Simulation summary

TlIrO<sub>3</sub> in R-3 was studied in r2SCAN+rVV10, where its shear modulus equals 25.0 GPa, its Young's modulus equals 65.7 GPa, its Poisson ratio equals 0.32, its density equals 9.56 g/cm³, its hydrostatic bulk modulus equals 37.8 GPa and its universal anisotropy index equals 2.9.
AuPd<sub>2</sub>Sn in P3m1 (on the lattice of AuAg2Sn) was studied in LDA, where its density of states within about 0.2 eV of the Fermi level equals 0.658 states/eV per atom and its mean Fermi velocity equals 4.332 10⁵ m/s.
BaCeTi<sub>2</sub>O<sub>5</sub> in P4/mmm was studied in r2SCAN+U, where its mean Bader basin volume (Ba) equals 21.1 Å³, its mean Bader basin volume (Ce) equals 18.0 Å³, its mean Bader basin volume (Ti) equals 10.1 Å³ and its mean Bader basin volume (O) equals 12.3 Å³.
A neutral Ti vacancy in Ti2TaMo6 in C2/m (27-atom cell) was studied in SG4, where its density of states within about 0.4 eV of the Fermi level equals 0.853 states/eV per atom.
Within r2SCAN+rVV10, glassy ZrO<sub>2</sub>-ZnO (28 mol% ZnO, balance ZrO<sub>2</sub>) (remark: a learned potential made the glass; this method failed its lab check; its conductivities tend to be low) is found to have a Allen-Feldman thermal conductivity (100 K) of 0.494 W/(m K), a Allen-Feldman thermal conductivity (150 K) of 0.696 W/(m K), a Allen-Feldman thermal conductivity (200 K) of 0.837 W/(m K), a Allen-Feldman thermal conductivity (250 K) of 0.935 W/(m K), a Allen-Feldman thermal conductivity (400 K) of 1.09 W/(m K) and a Allen-Feldman thermal conductivity (500 K) of 1.13 W/(m K).
BaSeF in C2/m was studied in r2SCAN, where its contrast of the reflectance between polarisations at 633 nm equals 13 points, its mean ε2 of the transitions between bands from 800 to 2500 nm equals 1.0, its mean absorption of a small sphere in water from 700 to 1350 nm equals 26.2 μm² per μm³ and its mean absorption of a small sphere in water from 400 to 700 nm equals 2.6 μm² per μm³.
Within r2SCAN, Cs<sub>2</sub>CuF<sub>4</sub> in I4/mmm is found to have an energy above hull of 47 meV/atom, a cohesive energy of 3.75 eV/atom and a density of 3.94 g/cm³.
Y<sub>3</sub>WO<sub>7</sub> in C222<sub>1</sub> was studied in r2SCAN, where its shear modulus equals 59 GPa and its Young's modulus equals 156 GPa.
A two-dimensional (2D) nanosheet of CaS<sub>2</sub>C<sub>2</sub>O<sub>6</sub>F<sub>6</sub> in R-3 (1 layer) was studied in HSEsol, where its calculated smallest direct gap equals 8.608 eV.
In on Ga's site next to interstitial H in wurtzite GaN in P63mc was studied in r2SCAN, where its transition level above valence band (+1/-1) equals 2.21 eV.
NaCm(SeO<sub>4</sub>)<sub>2</sub> in P-1 was studied in r2SCAN, where its nearest neighbours (Se–O) equals 1.63 Å, its nearest neighbours (Cm–O) equals 2.36 Å and its nearest neighbours (Na–O) equals 2.38 Å.
W4Cu3 in P6/mmm (on the lattice of Nb4Cu3) was studied in TASK, where its density of states within about 0.2 eV of the Fermi level equals 0.794 states/eV per atom.
Within r2SCAN, PtHfO<sub>4</sub> in Cmmm is found to have a density of 10.30 g/cm³, an energy above competing phases of 54 meV/atom and a cohesive energy of 6.06 eV/atom.
Within r2SCAN shifted to the HSE06 gap, K3LuSi3O9 in Pmn21 is found to have a refractive index at long wavelengths of 1.57, an electronic permittivity of 2.46, a refractive index at 589 nm of 1.58, a birefringence at long wavelengths of 0.013, a birefringence at 589 nm of 0.013 and a Abbe number of 64.
CrPdAs in P-62m was studied in r2SCAN, where its unscreened plasma energy of free electrons equals 2.49 eV, its least unscreened plasma energy over polarisations equals 2.17 eV, its lowest plasmon equals 16.49 eV, its sunlight absorbed by an opaque piece equals 49 %, its daylight through a 10 nm film equals 22 % and its width of hyperbolic range equals 0.00 eV.
Within r2SCAN, Ba<sub>4</sub>N<sub>2</sub>HBr in R-3m (-1.5% biaxial strain in the (0001) plane) is found to have a static permittivity of 47.4.
The Sc<sub>Hf</sub>–Ta<sub>Hf</sub> center in HfO<sub>2</sub> in Pca2<sub>1</sub> was studied in r2SCAN, where its transition level above valence band (+1/0) equals -0.06 eV, its transition level above valence band (0/-1) equals 4.11 eV and its transition level above valence band (-1/-2) equals 4.51 eV.
KTlGeS<sub>3</sub> in C2/m was studied in r2SCAN+rVV10, where its density equals 4.21 g/cm³, its energy above competing phases equals 0 meV/atom and its cohesive energy equals 3.57 eV/atom.
Na4BaP2 in R-3m was studied in HSE06, where its calculated band gap equals 1.60 eV.
Tl3NbSe2S2 in Fmm2 was studied in r2SCAN+rVV10, where its electron density of states mass equals 1.9 m_e, its effective density of conduction states at 300 K equals 6.6e+19 per cm³, its distance to the next conduction band equals 0.04 eV, its hole mass equals 0.58 m_e, its hole density of states mass equals 0.66 m_e and its effective density of valence states at 300 K equals 1.3e+19 per cm³.
Within WC, MgZnO<sub>2</sub> in R3m (+2% biaxial strain in the (0001) plane) is found to have a calculated band gap of 1.57 eV. In experiments on MgZnO2 (alloy, P63mc), the band gap is 4.5 eV (film).
Within PET-OMat-S (machine-learned potential), ScPd<sub>2</sub>Ag in P4/mmm is found to have a bulk modulus of 127 GPa.
Within r2SCAN, Y<sub>3</sub>Ni<sub>2</sub>Si<sub>2</sub> in Pbcm (no spin) is found to have an energy of formation of -0.74 eV/atom.
V<sub>12</sub>CuGe<sub>3</sub> in Pmmm was studied in r2SCAN, where its field gradient Vzz (Cu) equals 1.61 ×10²¹ V/m², its field gradient's asymmetry (Cu) equals 0.74, its quadrupole coupling size (Cu) equals 8.57 MHz and its highest NQR line (Cu) equals 4.66 MHz.
Within r2SCAN + spin-orbit coupling, conduction electrons in K<sub>2</sub>Au<sub>2</sub>P<sub>2</sub>Se<sub>6</sub> in C2/m is found to have a highest power factor over relaxation time (300 K) of 6.1 ×10¹⁰ W/(m K² s), a highest power factor over relaxation time (600 K) of 20 ×10¹⁰ W/(m K² s) and a highest power factor over relaxation time (900 K) of 34 ×10¹⁰ W/(m K² s).
AgRhF<sub>6</sub> in P2<sub>1</sub>/c was studied in r2SCAN, where its elastic constant (C11) equals 46.9 GPa, its elastic constant (C12) equals 28.2 GPa, its elastic constant (C13) equals 7.3 GPa, its elastic constant (C22) equals 56.0 GPa, its elastic constant (C23) equals 8.6 GPa and its elastic constant (C33) equals 60.6 GPa.
Within HSE06, CaTi<sub>4</sub>O<sub>8</sub> in P-1 is found to have a calculated least direct gap of 1.70 eV.
a PdGa<sub>5</sub>/AlGaAs<sub>2</sub>(001) Schottky junction was studied in r2SCAN with HSE06 band edges (remark: this method failed its lab check), where its electron barrier equals 0.92 eV and its hole barrier equals 0.82 eV.
Within HSE06, Cd<sub>4</sub>SnGe<sub>2</sub>SiAs<sub>8</sub> in P2 is found to have a calculated band gap of 0.68 eV.
Within r2SCAN+rVV10, As<sub>2</sub>SO<sub>6</sub>(0 0 1) in P2<sub>1</sub>2<sub>1</sub>2 (terminated by 2 O over As<sub>2</sub>S, from the bulk band edges) is found to have a surface ionization energy of 7.34 eV.
Within r2SCAN+rVV10, Li<sub>2</sub>Pt(OH)<sub>6</sub> in P-3 is found to have a highest phonon frequency of 3632 cm-1, a highest longitudinal phonon frequency at gamma of 3632 cm-1, a mean phonon frequency of 917 cm-1, a Debye temperature of the mean phonon frequency of 1760 K, a widest phonon gap of 2271 cm-1 and a zero point energy of 170.6 meV/atom.
Mg<sub>2</sub>Hg<sub>4</sub>S<sub>4</sub>TeSe in Cm was studied in r2SCAN, where its volume equals 27.0 Å³/atom.